DFT results

r²SCAN shifted to the HSE06 gap run on Cu2Ca3Si4O14 (C2/c, No. 15) finished: refractive index at 589 nm for light polarized almost perpendicular to the bc plane = 1.91, n_b(589 nm) = 2.01, refractive index at 589 nm at 4° to the c axis = 2.15
r²SCAN run on DyAsSe (Pnma, No. 62), at 600 K finished: ω at 50% κ_ph accumulation = 76 cm-1, ω at 90% κ_ph accumulation = 140 cm-1
HSE run on CeHf7O16 (P2), temperature: 300 finished: lattice thermal conductivity along the c axis at room temperature (BTE, HSE06) = 8.37 W/m-K
GGA-PBEsol run on RuZr2HfN4 (P-6m2, No. 187) (remark: without LO-TO splitting) finished: ω_max(Γ) = 648 cm-1
r²SCAN+rVV10 run on C5H9Al3FN2O12P3 (P-1, No. 2) finished: second-order elastic constant C44 = 24.3 GPa, second-order elastic constant C55 = 13.0 GPa, second-order elastic constant C66 = 20.6 GPa, second-order elastic constant C14 = 9.3 GPa, second-order elastic constant C15 = -6.0 GPa, second-order elastic constant C16 = -4.0 GPa
r²SCAN run on LaNiB (P213) finished: average volume per atom = 16.1 A^3/atom
r²SCAN run on Bi2Pd4Sr (P42/mnm, No. 136) finished: resistivity × MFP, worst axis = 32.2 ×10⁻¹⁶ Ω m²
r²SCAN run on Na as an interstitial at the interface of Si0.5Ge0.5 on Si(001), 1.69×10¹⁴ per cm² (remark: the alloy is an ordered stand-in) finished: interstitial site energy in the bulk-like region of Si, referenced to the main interfacial site = 0.22 eV, energy difference, interfacial interstitial minus principal interface site = 0.00 eV, E(interstitial in Si0.5Ge0.5 bulk) − E(main interface site) = -0.02 eV
r²SCAN run on Sc6GeSe3S2 (C2/m) finished: Ge-site V_zz = 0.28 ×10²¹ V/m², EFG asymmetry parameter η at the Ge site = 0.13, Ge quadrupolar coupling magnitude = 1.31 MHz, highest ν_NQR(Ge) = 0.218 MHz, S-site V_zz = 0.05 ×10²¹ V/m², EFG asymmetry parameter η at the S site = 0.07
r²SCANh run on AlIn2P3 (I-4m2, No. 119) finished: low-frequency dielectric constant = 10.9
r²SCANh run on B1 hafnium(III) nitride finished: average volume per atom = 11.5 A^3/atom; vs measured: volume 11.53 Å³/atom (diffraction)
HSE06 with spin–orbit coupling run on InAs/AlAs0.125P0.1875Sb0.6875 on InAs(001) finished: conduction band discontinuity ΔE_c (positive if higher in AlAs0.125P0.1875Sb0.6875) = 1.006 eV, valence band discontinuity ΔE_v (positive if higher in InAs) = -0.067 eV, calculated band gap E_g of InAs = 0.300 eV, calculated band gap E_g of AlAs0.125P0.1875Sb0.6875 = 1.239 eV